wurtzite HgTe [No. 186] (lattice fixed to that of CdTe) was studied in PET-OMAD-S (machine-learned potential), where its bulk modulus equals 41 GPa. In the lab, unstrained HgTe (zincblende, F-43m) shows a bulk modulus of 42.3 GPa.

Within PBEsol, scheelite-type BaMoO4 [I41/a] (at 3 GPa) is found to have a bulk modulus of 78 GPa. In experiments on BaMoO4 (scheelite, I41/a), the bulk modulus is 56 GPa (high-pressure synchrotron powder X-ray diffraction).

zinc blende AlP was studied in PBEsol, where its bulk modulus equals 87 GPa. In experiments on AlP (F-43m), the bulk modulus is 95 GPa.

ReO3 [No. 191] was studied in PBE, where its bulk modulus equals 183 GPa. In the lab, ReO3 (Pm-3m) shows a bulk modulus of 211 GPa (from measured elastic constants).

Within PBEsol, Ga2AlP2N [I-4m2] is found to have a bulk modulus of 105 GPa.

ScOCl [No. 59] was studied in r²SCAN+rVV10, where its bulk modulus equals 40 GPa.

VSiP [No. 12] was studied in r2SCAN, where its bulk modulus equals 139 GPa.

zinc blende ZnS was studied in PBEsol, where its bulk modulus equals 80 GPa. As measured, it has a bulk modulus of 78 GPa (cubic, polycrystal, 293 K).

CsCd4As3 [No. 166] was studied in r²SCAN+rVV10, where its bulk modulus equals 42 GPa.

GdCo4B4 [No. 137] was studied in r2SCAN, where its bulk modulus equals 236 GPa.

Within PBEsol, SrGaGeH [No. 156] (biaxial ε_∥ = +2%, (0001) plane) is found to have a bulk modulus of 45 GPa.

Within r2SCAN, V3WMn8Al2Si2 [No. 123] is found to have a bulk modulus of 125 GPa.

Within r²SCAN+rVV10, Rb4Ga4Sn19 [No. 218] is found to have a bulk modulus of 42 GPa.

Al3BP4 [P-43m] was studied in PBEsol, where its bulk modulus equals 100 GPa.

AlGa3P4 [P-43m] was studied in PBEsol, where its bulk modulus equals 85 GPa.

Within PBEsol, NbWC [No. 129] is found to have a bulk modulus of 295 GPa.